## δ-Pd2Al3 (space group P-3m1), at 4.5 GPa
DFT (r2SCAN) results
unit-cell parameter a: 4.167 Å
unit-cell edge length c: 5.129 Å
mass per unit volume: 6.324 g/cc
average distance from each atom to its closest neighbor: 2.509 Å
shortest Al–X distance (X in the first shell): 2.502 Å
maximum distance from Al to its first-shell neighbors: 3.017 Å
observed: Pd2Al3 (P-3m1) at ambient pressure: a = 4.227, c = 5.167 Å; Pd2Al3 (P-3m1) at ambient pressure: density = 6.132 g/cm³ (X-ray)

## Al1 Co1 Ir1 Zr1 (space group F-43m, no. 216), +2.4% biaxial strain in the (001) plane, other dimensions held
SCAN results
DOS near EF (about ±0.2 eV): 0.253 states/eV per atom
average Fermi velocity: 5.148 10⁵ m/s
spin polarisation in the vicinity of the Fermi level: 99.54 %
maximum local spin moment: 1.440 μ_B

## Al1 Co2 Ti2 (space group Immm, no. 71)
DFT-PBEsol results
remark: without LO-TO splitting
highest phonon wavenumber at q = 0 (without LO–TO splitting): 402 cm^-1

## Al3 In2 N1 P4 (space group R3m, no. 160)
hybrid DFT (HSE06) results
volume per atom: 20.2 Å³/atom